Calculated properties

[r2SCAN+rVV10] BaAg2SiTe2Se2 in C2: heat of formation = -0.76 eV atom⁻¹
[DFT-r2SCAN] Cu3KS2 in C2/m: heat of formation = -0.57 eV atom⁻¹
[PBE0] rock-salt lanthanum monoantimonide: heat of formation = -1.56 eV atom⁻¹; vs observed: formation enthalpy = -261.1 kJ/mol, or -1.353 eV/atom (300 K, direct-reaction isoperibol calorimetry)
[DFT-PBEsol] Zn2CdMgO4 in R3m: heat of formation = -1.62 eV atom⁻¹
[DFT-r2SCAN] Ca2PF in R-3m: heat of formation = -2.22 eV atom⁻¹
[r2SCAN+U] V2MgCuO6 in C2221: heat of formation = -2.13 eV atom⁻¹
[DFT (LDA)] orthorhombic yttrium monoaluminate: heat of formation = -3.74 eV atom⁻¹; vs observed: formation enthalpy = -1813.4 kJ/mol (perovskite, 298 K)
[DFT-HSE06] SrMn2Te3 in P-3m1 (remark: not the ground state): heat of formation = -1.04 eV atom⁻¹
[DFT-r2SCAN] Sn4Ag4Dy3 in Immm: heat of formation = -0.54 eV atom⁻¹
[r2SCAN+rVV10] Tl2Bi2SnO6 in P-3: heat of formation = -1.28 eV atom⁻¹
[DFT-r2SCAN] Ga2AgZr2 in C2/m: heat of formation = -0.48 eV atom⁻¹
[DFT-PBEsol] Fe4Mo in I4/m: heat of formation = 0.03 eV atom⁻¹
[r2SCAN+U] Mn2RaO4 in P21/m: heat of formation = -2.32 eV atom⁻¹
[DFT-PBEsol] Pd2Co3V in C2/m (remark: doubtful): heat of formation = -0.04 eV atom⁻¹
[DFT-r2SCAN] Zr2BiBa4SbO12 in R3: heat of formation = -2.90 eV atom⁻¹
[rev-vdW-DF2] GaF3 in R-3c: heat of formation = -2.68 eV atom⁻¹; vs observed: formation enthalpy = -1163 kJ/mol (298 K)